[hybrid DFT (HSE06)] trigonal In2AlN3 [P-3m1], +1.6% biaxial strain parallel to (0001): calculated Eg = 2.0 eV
[HSEsol] YTaAs [I4/mmm], +1.5% biaxial strain in the (001) plane: calculated Eg = 0.0 eV
[DFT (r2SCAN)] Ti4CuGaN2 [P-6m2]: calculated Eg = 0.0 eV
[r2SCAN+U] spinel MgFe2O4: calculated Eg = 2.0 eV
[DFT (LDA)] rhombohedral Hf2Al2C [R-3m]: calculated Eg = 0.0 eV
[DFT (r2SCAN)] orthorhombic Y2NiRh [Pmmn], superlattice period 2 + 2: calculated Eg = 0.0 eV
[hybrid DFT (HSE06)] C13H10O3 [P-1]: calculated Eg = 3.7 eV
[DFT (PBEsol)] Co3Zn2Ge2, (0001) slab, film thickness ~13 Å, plane indexed on the ordered lattice: calculated Eg = 0.0 eV
[DFT (PBEsol)] tetragonal Ag3AuGeSb3 [P4/mmm]: calculated Eg = 0.0 eV
[hybrid DFT (HSE06)] Ga2SeTe2 [Cc]: calculated Eg = 2.0 eV; vs observed: Ga2SeTe2 (defect zincblende, vacancies without long-range order, F-43m): band gap = 1.27 eV (optical transmission and reflectance)
[hybrid DFT (HSE06)] monoclinic Ce2UAs2N2 [C2/m]: calculated Eg = 1.1 eV
[hybrid DFT (HSE06)] monoclinic Co2P3O10 [C2/c]: calculated Eg = 0.2 eV
[hybrid DFT (HSE06)] monoclinic AgBiS2 [C2/c]: calculated Eg = 1.7 eV; vs observed: AgBiS2 (alloy, Fm-3m): band gap = 0.98 eV (295 K, UV-Vis-NIR absorption)
[hybrid DFT (HSE06)] monoclinic LiSb3O8 [P21/c]: calculated Eg = 3.0 eV
[hybrid DFT (HSE06)] triclinic BiCmV6O18 [P1]: calculated Eg = 4.0 eV
[hybrid DFT (HSE06)] rhombohedral HgBHS [R3m]: calculated Eg = 0.0 eV
[DFT (PBEsol)] cubic Li3TeH [Pm-3m]: calculated Eg = 2.9 eV
[r2SCAN+rVV10] ZnBi2O4 [C2/m] (remark: doubtful: it relaxed to a cell whose proportions differ from the given one's by over 8%): calculated Eg = 1.9 eV
[LAK] hexagonal ScMo2B6 [P6/mmm]: calculated Eg = 0.0 eV
[HISS] tetragonal Co2Pt2Ni3Al7 [P4/mmm]: calculated Eg = 0.0 eV
[DFT (PBEsol)] orthorhombic Fe3Ni [Immm], 4 GPa: calculated Eg = 0.0 eV
[hybrid DFT (HSE06)] tetragonal N [P42/mnm]: calculated Eg = 9.1 eV; vs observed: N2 (Pa-3): optical gap = 8.5 eV (film, 6 K, VUV absorption)
[DFT (r2SCAN)] orthorhombic Ba2Au5Ga3 [Ibam]: calculated Eg = 0.0 eV
[DFT (r2SCAN)] cubic Mo7Al [Fm-3m]: calculated Eg = 0.0 eV
[hybrid DFT (HSE06)] trigonal Rb3Ce(AsO4)2 [P-3m1]: calculated Eg = 3.8 eV
[r2SCAN+U] monoclinic Na2CuFeO4 [P2/m]: calculated Eg = 0.6 eV
[hybrid DFT (HSE06)] hexagonal NaGeAs [P63mc]: calculated Eg = 0.7 eV
[hybrid DFT (HSE06)] orthorhombic KMnUS3 [Cmcm]: calculated Eg = 0.0 eV
[hybrid DFT (HSE06)] tetragonal ordered Mg0.25Cd0.5Zn0.25Te [I-4]: calculated Eg = 2.0 eV
[DFT (r2SCAN)] rhombohedral Ca3Pd8Zn [R3m]: calculated Eg = 0.0 eV
[hybrid DFT (HSE06)] rhombohedral Ba3Lu4O9 [R32]: calculated Eg = 4.7 eV; vs observed: Ba3Lu4O9 (R3): band gap = 5.64 eV (powder, diffuse reflectance)
[hybrid DFT (HSE06)] monoclinic Na2CePmS4 [P2/m] (remark: 4f levels left out): calculated Eg = 2.8 eV